First-principles data

compound	space group	case	observed	functional	remark	result
a-(Al<sub>2</sub>O<sub>3</sub>)<sub>0.439</sub>(HfO<sub>2</sub>)<sub>0.475</sub>(TiO<sub>2</sub>)<sub>0.086</sub>	-	-	-	r2SCAN+rVV10	a learned potential made the glass	ρ 5.724 g/cm3; modulus of elasticity 153.811 GPa; mean coordination of the cations 5.240; mean bond length 1.939 Å; formation energy per atom -3.398 eV/atom
Ag<sub>2</sub>F (10-10)/MgMoN<sub>2</sub> (10-12) stack	-	-	-	r2SCAN+rVV10	-	minimum atom–atom distance between film and substrate 2.09 Å; interfacial dipole energy 0.427 eV
CsAgHfBr6	P-31c	-	-	r2SCAN+rVV10	-	magnitude of C<sub>Q</sub>(Br) 103 MHz; highest ν<sub>NQR</sub>(Br) 54.9 MHz
Sc<sub>2</sub>GeS<sub>4</sub>	C2/m	-	-	PET-MAD-S 1.6 (machine-learned potential)	-	mean atomic volume 22 Å³/atom
monoclinic HfO<sub>2</sub>	P2<sub>1</sub>/c	H<sub>i</sub>	-	derived from the study of a defect (r2SCAN, against HSE06's band edges), and from the study of self-trapping (r2SCAN, with the carrier's self-interaction removed)	-	energy change on substituting a proton for a hole -1.34 eV
cubic Ag<sub>2</sub>O	-	-	-	r2SCAN with spin–orbit coupling	The undoped crystal's own electrons and holes change the coefficient by 10 μV/K or more up to 10¹⁹ per cm³ at 300 K, up to 10²⁰ at 600 K and up to 10²⁰ at 900 K, and the second set's often at heavier doping and lower temperature too. Those values, of which some even have their sign reversed, hang on the gap, and on giving electrons and holes the same relaxation time. r2SCAN usually makes a gap too narrow. HSE06 gives these bands a gap of 0.99 eV	undoped Seebeck coefficient α at 300 K (scattering rate ∝ DOS) -123 μV/K; undoped Seebeck coefficient α at 600 K (scattering rate ∝ DOS) -147 μV/K; undoped Seebeck coefficient α at 900 K (scattering rate ∝ DOS) -146 μV/K
ZnGeN2	Pmc21	temperature: 300	-	r2SCAN meta-GGA	-	r2SCAN BTE lattice thermal conductivity along c at 300 K 73.14 W m-1 K-1
Mg3Au2Ga3	Cmcm	-	-	r2SCAN meta-GGA	-	second-order elastic constant C<sub>44</sub> 31.0 GPa; second-order elastic constant C<sub>55</sub> 22.2 GPa; second-order elastic constant C<sub>66</sub> 18.0 GPa
SrZn6Ga4	P-6m2	-	-	r2SCAN meta-GGA	-	ΔH<sub>f</sub> -0.1 eV/atom
BiRuSe	P2<sub>1</sub>/c	-	-	r2SCAN meta-GGA	-	average frequency weighted by the Bi partial VDOS 107 cm⁻¹; average frequency weighted by the Ru partial VDOS 194 cm⁻¹; average frequency weighted by the Se partial VDOS 191 cm⁻¹
MgHgS<sub>2</sub>	P3m1	(10-10) face, terminated by HgS over MgS, from the bulk band edges	-	r2SCAN meta-GGA	-	E<sub>vac</sub> − E<sub>VBM</sub> 6.3 eV
Ra<sub>3</sub>Mg<sub>2</sub>Sb<sub>4</sub>	C2/m	Bi<sub>Sb</sub> (3-fold site), 1/16 substitution	-	vdW-DF2	doubtful: it includes the strain energy of another functional's geometry	ΔE<sub>sub</sub> 0.4 eV
Y3PtIn3Si2	P-62m	-	-	r2SCAN meta-GGA	-	interband imaginary permittivity ε″ at 3 eV 19; interband imaginary permittivity ε″ at 5 eV 7.1
Hf<sub>3</sub>C<sub>2</sub>N	Immm	-	-	r2SCAN meta-GGA	-	phonon energy at 50% accumulation of the 77 K electrical resistivity 18 meV
SrCuSb	I4<sub>1</sub>md	-	-	r2SCAN+rVV10	-	Cu 3d electron count per atom (filled states) 9.8; occupied Cu 3d band center relative to the Fermi level -3.06 eV; Sb 5s electron count per atom (filled states) 1.7; occupied Sb 5s band center relative to the Fermi level -9.59 eV; Sb 5p electron count per atom (filled states) 4.6; occupied Sb 5p band center relative to the Fermi level -2.58 eV
SrCo<sub>2</sub>PAs	I4mm	(1 0 0) face, film thickness 3.8 Å	-	HSE06 hybrid DFT	-	theoretical VBM–CBM gap 0.0 eV
BaNdInO<sub>4</sub>	P2<sub>1</sub>/c	calculated at 300 K	-	r2SCAN meta-GGA	-	cutoff frequency for 50% of the phonon heat transport in 100 nm grains 47 cm⁻¹; cutoff frequency for 90% of the phonon heat transport in 100 nm grains 278 cm⁻¹
CaV<sub>2</sub>O<sub>4</sub>	Cmcm	-	CaV2O4 (Pnma): volume 10.54 Å³/atom (diffraction)	PET-OMat-S (machine-learned potential)	not the ground state; doubtful: it relaxed to a cell whose proportions differ from the given one's by over 8%	mean atomic volume 11 Å³/atom
Rb<sub>2</sub>NaMgF<sub>6</sub>	Fm-3m	-	-	AM05	doubtful: the average over energy may be far from the value at the Fermi level itself, and can even change the other way	near-Fermi-level density of states (DOS, window half-width ≈ 0.2 eV) 1.612 states/eV per atom
Mg<sub>4</sub>La<sub>3</sub>	I4/mmm	neutral V<sub>La</sub> (next to 8 La and 4 Mg), 35-site supercell	-	r2SCAN meta-GGA	-	mean radial shift ⟨Δr⟩ of the defect's first neighbours (negative if inward) -0.030 Å; maximum host-atom displacement Δr<sub>max</sub> 0.352 Å
Sc<sub>5</sub>Tc<sub>2</sub>C<sub>7</sub>	Cmmm	-	-	r2SCAN meta-GGA	-	mass density 4.91 g/cm3; signed distance to the hull of all other phases (positive above) -43 meV/atom; energy of cohesion 6.73 eV/atom; total density of states (TDOS) at E<sub>F</sub> 0.19 per eV per atom
BaO (100)/InN (10-10) stack	-	-	-	r2SCAN+rVV10	-	work of separation 1.06 J m-2; minimum atom–atom distance between film and substrate 2.18 Å; interfacial dipole energy -2.70 eV
CuBS<sub>2</sub> (110)/MoSe<sub>2</sub> (0001) stack	-	-	-	r2SCAN+rVV10	-	work of separation 0.277 J m-2; minimum atom–atom distance between film and substrate 3.34 Å; interfacial dipole energy -0.0820 eV
a-C<sub>45</sub>H<sub>29</sub>Si<sub>26</sub> (mass density 1.862 g cm⁻³)	-	-	-	r2SCAN with HSE06's shift	a learned potential made the glass; this method failed a lab check: refractive index	refractive index (633 nm) 2.212